formula & symmetry & case & theory & atomic volume [A^3/atom] & experiment \\
\hline
Mg4Ni2RuO8 & Pmmn & - & r2SCAN+U & 10.0 & - \\
C$_{14}$H$_{30}$N$_{2}$O$_{14}$ & P-1 & - & r2SCAN+rVV10 & 7.8 & - \\
Au$_{4}$AgSn$_{3}$ & Pmm2 & ε_[001] = -2%, uniaxial & PBEsol & 21.6 & - \\
AlSbO3 & R-3 & - & r2SCAN+rVV10 & 13.9 & - \\
Pb$_{3}$ZnS$_{4}$ & Amm2 & - & LDA & 22.3 & - \\
YZnAsO & P4/nmm & - & r2SCAN+rVV10 & 17.0 & - \\
K$_{6}$Ti$_{2}$O$_{7}$ & P2$_{1}$/c & - & r2SCAN & 19.1 & volume = 19.16 Å³/atom (diffraction) \\
ZrNb & Pmm2 & - & HSE06 & 20.3 & - \\
ordered InAs$_{0.5}$P$_{0.5}$ & P4/mmm & 3:3 superlattice & PBEsol & 21.5 & - \\
Cu6NAsBi2 & Fm-3m & - & r2SCAN & 16.5 & - \\
VCo$_{2}$Si & Fm-3m & - & PBEsol & 11.0 & - \\
MnTiWO$_{6}$ & P-31c & - & r2SCAN+U & 11.4 & - \\
Bi$_{3}$SbTe$_{4}$Br$_{4}$ & Cm & - & MACE-MPA-0+D3(BJ) (machine-learned potential) & 35.0 & - \\
Sc$_{5}$MgPt$_{4}$ & P4/mmm & - & r2SCAN & 18.6 & - \\
La$_{2}$PdSiO$_{6}$ & P2/m & - & r2SCAN & 13.6 & - \\
hcp Al & - & - & AM05 & 16.0 & Al (Fm-3m): volume = 16.41 Å³/atom (diffraction) \\